Computed values

cubic Bi13O20 in I23 | r2SCAN | Pugh's ratio B/G 1.75 | longitudinal sound velocity 3.32 km/s | shear-wave speed cs 1.89 km/s | average elastic wave velocity vm 2.10 km/s | Debye characteristic temperature 245 K | κL,min 0.61 W/m-K
monoclinic La4BBrCl4 in C2/m | r²SCAN+rVV10 | ρλ along the worst axis 230 ×10⁻¹⁶ Ω m²
monoclinic AuPtTeO6 in C2/c | r²SCAN and HSE06 | static dielectric constant 10
SrPd12 in I4/mmm | r2SCAN | σ_abs/V for a small spherical nanoparticle in water at λ = 400–700 nm 17 μm²/μm³ | σ_abs/V for a small spherical nanoparticle in water at λ = 700–1350 nm 4.5 μm²/μm³
AuCu6In2 in C2/m | HSE06 | average DOS within approximately ±0.4 eV of the Fermi level 0.239 states/eV per atom
orthorhombic CuPdSc in Cmcm, (100) slab, 6.4 Å slab | HSE06 | theoretical energy band gap 0.0 eV
orthorhombic AuPd14Ni in Amm2 | r2SCAN | ρλ along the worst axis 14.5 ×10⁻¹⁶ Ω m² | charge-current spin polarization Pj 22 %
montroydite (mercuric oxide), O 1s core level | HSE06 | electron binding energy with the valence band edge Ev taken as zero 527.05 eV
triclinic C30H34Co2N4O8 in P-1 | r²SCAN+rVV10 | C24 0.7 GPa | C25 -3.5 GPa | C26 -4.7 GPa | C34 -0.4 GPa | C35 -1.0 GPa | C36 -3.3 GPa
tetragonal AlHg2AgSe4 in I-42m | HSE06 | theoretical smallest valence-to-conduction band gap at the same k-point 0.973 eV
Zr2Se2S in Immm | r2SCAN | ε1 at 633 nm 3.2 | imaginary part of the relative permittivity at 633 nm 6.8
A15 triniobium aluminide | PBE | ΔHf -0.2 eV atom⁻¹ [measured: formation enthalpy = -77 kJ/mol (powder, 298 K, Knudsen effusion vapour pressure)]